Simulation summary

Compound & Symmetry & System & Functional & Electron-phonon resistivity at 300 K [micro-ohm cm] & measured \\
\hline
RhV & Cmcm & - & DFT-PBEsol & 55.3 & - \\
Ru5Cu3 & P-6m2 & on the lattice of Ru5Pt3 & DFT-PBEsol & 16.5 & - \\
fcc Ir & Fm-3m & - & DFT-r2SCAN & 4.7 & resistivity = 4.9 μΩ cm (fcc) \\
Zr$_3$C & R-3m & - & DFT-r2SCAN & 58.0 & - \\
CrB-type CoTh & - & - & DFT-r2SCAN & 18.0 & - \\
Co23B6 & Fm-3m & - & DFT-PBEsol & 25.0 & - \\
RuNb$_4$ & R-3m & - & DFT-r2SCAN & 9.8 & - \\
ZrSi$_2$ & Cmmm & - & DFT-PBEsol & 24.3 & ZrSi2 (Cmcm): resistivity = 35 μΩ cm (295 K) \\
GaNi$_2$La & R-3m & fixed LaNi$_2$Si cell & DFT-PBEsol & 26.6 & - \\
Ga$_4$CuPdSc$_2$ & Amm2 & - & DFT-r2SCAN & 28.0 & - \\
Cu$_4$Sc$_3$Ge$_2$Si$_2$ & Immm & - & DFT-r2SCAN & 16.0 & - \\
Zn$_7$V & Fm-3m & - & DFT-r2SCAN & 11.6 & - \\